Simulation summary

compound	space group	method	result	experimental value
KTiC2N4	No. 166	DFT-r2SCAN	calculated least direct gap 0.91 eV	-
C16H32N2O9	C2	r2SCAN+rVV10	calculated least direct gap 5.49 eV	-
ZrFr2Br6	No. 225	DFT-HSE06	calculated least direct gap 3.92 eV; calculated band gap with spin-orbit coupling 3.79 eV; calculated least direct gap with spin-orbit coupling 3.83 eV	-
La3NbO7	Cmcm	DFT-HSE06	calculated least direct gap 4.47 eV; calculated band gap with spin-orbit coupling 4.34 eV	La3NbO7 (phase not stated): band gap 3.9 eV (powder)
RuCrO4	No. 109	DFT-HSE06	calculated least direct gap 0.96 eV	-
CdKCl3	No. 62	DFT-HSE06	calculated least direct gap 5.23 eV	-
Mn3SbP4O16	No. 6	DFT-HSE06	calculated least direct gap 1.33 eV; calculated band gap with spin-orbit coupling 1.25 eV	-
PdSe2	No. 15	DFT-HSE06	calculated least direct gap 0.76 eV; calculated band gap with spin-orbit coupling 0.70 eV; calculated least direct gap with spin-orbit coupling 0.75 eV	PdSe2 (Pbca): band gap 0.4 eV (powder, resistivity)
SrSiTeO6	P312	DFT-HSE06	calculated least direct gap 5.60 eV; calculated band gap with spin-orbit coupling 5.42 eV; calculated least direct gap with spin-orbit coupling 5.60 eV	-
ordered AgInTe0.5Se1.5	No. 5	DFT-HSE06	calculated least direct gap 0.93 eV	-
MgGeF6	R-3	DFT-HSE06	calculated least direct gap 8.73 eV; calculated band gap with spin-orbit coupling 8.72 eV	-
LT-Mo2ZrO8	-	GW (G0W0 from r2SCAN)	calculated least direct gap 5.58 eV; quasiparticle weight at valence top 0.74; quasiparticle weight at conduction bottom 0.79; calculated band gap with spin-orbit coupling 5.43 eV; calculated least direct gap with spin-orbit coupling 5.58 eV	-
RuCdRa2O6	No. 225	DFT-HSE06	calculated least direct gap 1.21 eV	-
MgFe4P4O16	No. 6	DFT-HSE06	calculated least direct gap 2.57 eV	-
Fe2TlBr6Cl2	No. 147	DFT-HSE06	calculated least direct gap 1.75 eV; calculated band gap with spin-orbit coupling 0.78 eV	-
ScOF	No. 166	DFT-HSE06	calculated least direct gap 6.31 eV	-
Cr2La2BaO7	No. 139	DFT-HSE06	calculated least direct gap 3.73 eV	-
NpCr2Rb3Se6	No. 12	DFT-HSE06	calculated least direct gap 1.41 eV	-
SrP2O6	No. 2	DFT-r2SCAN	calculated least direct gap 6.17 eV	-
VIrO5	No. 15	DFT-HSE06	calculated least direct gap 1.34 eV	-
TaAlSrO5	No. 15	DFT-r2SCAN	calculated least direct gap 4.54 eV; calculated band gap with spin-orbit coupling 4.37 eV	-
SnTl2I4	No. 65	DFT-HSE06	calculated least direct gap 2.45 eV; calculated band gap with spin-orbit coupling 2.05 eV; calculated least direct gap with spin-orbit coupling 2.22 eV	-
Al2Si5As2	P3m1	DFT-r2SCAN	calculated least direct gap 0.55 eV	-
IrGa2O6	No. 5	DFT-HSE06	calculated least direct gap 1.49 eV; density 7.74 g/cm³; energy above competing phases 167 meV/atom	-
C17H16O	No. 4	DFT-HSE06	calculated least direct gap 4.16 eV; calculated band gap with spin-orbit coupling 4.14 eV	-
CsHF	I4/mmm	DFT-HSE06	calculated least direct gap 7.36 eV; calculated band gap with spin-orbit coupling 7.31 eV	-
Al2SrS4	No. 70	DFT-HSE06	calculated least direct gap 4.85 eV; calculated band gap with spin-orbit coupling 4.81 eV	-
Tl2CdBr8	C2/m	DFT-HSE06	calculated least direct gap 2.28 eV; calculated band gap with spin-orbit coupling 2.17 eV; calculated least direct gap with spin-orbit coupling 2.17 eV	-
FeCaKCl5	No. 15	r2SCAN+U+rVV10	calculated least direct gap 3.04 eV	-
β-VAgO3	No. 12	DFT-HSE06	calculated least direct gap 3.38 eV; calculated band gap with spin-orbit coupling 3.29 eV	-
Cr2SrBa2O8	No. 1	DFT-HSE06	calculated least direct gap 2.35 eV	-
Cr2Ga4O9	No. 165	r2SCAN+U	calculated least direct gap 3.61 eV	-